Calculated properties

Nd2Mo4O15 in P-1
functional: r2SCAN shifted to the HSE06 gap
long-wavelength refractive index: 2.02
ε_inf: 4.07
real refractive index (589 nm): 2.08
optical anisotropy Δn in the long-wavelength limit: 0.053
birefringence at 589 nm: 0.059
V_d: 24

anhydrite (CaSO4) in Cmcm
functional: DFT-r2SCAN
calculated minimum direct energy gap: 7.42 eV

GdScCu4 in P21/m
functional: DFT-PBEsol
E_form: -0.2 eV/atom

Mn3Ta2O8 in C2/c
functional: r2SCAN+U
atomic volume: 12 Å³/atom
expt.: Mn3Ta2O8 (I41/a): volume 11.81 Å³/atom (100 K, diffraction)